How well do first-principles methods describe spinel ZnFe2O4 (Fd-3m)?

Transverse speed of sound. Calculations give 3.76 km/s with r2SCAN+U. In the lab it is 3.425 km/s (single crystal, Hill average of ultrasonic elastic constants of Watanabe et al.) and 3.743 km/s (Hill average of ultrasonic elastic constants of Li et al.).

Mean speed of sound. Calculations give 4.21 km/s with r2SCAN+U. Experiment gives 4.192 km/s (Hill average of ultrasonic elastic constants of Li et al.).

C12. Calculations give 132 GPa with revPBE+D3, 150 GPa with r²SCAN, 156 GPa with r2SCAN+rVV10, 135 GPa with PBE+D3, 150 GPa with PBE0, 127 GPa with PBE+U, 122 GPa with BEEF-vdW, 129 GPa with PBE, 118 GPa with BLYP, 150 GPa with HSE06, 157 GPa with HSE06+D3, 149 GPa with r2SCAN+U, 154 GPa with r2SCAN+D3 and 162 GPa with r2SCAN0. In the lab it is 148.4 GPa (ultrasonic phase comparison) and 140.8 GPa (single crystal, ultrasonic).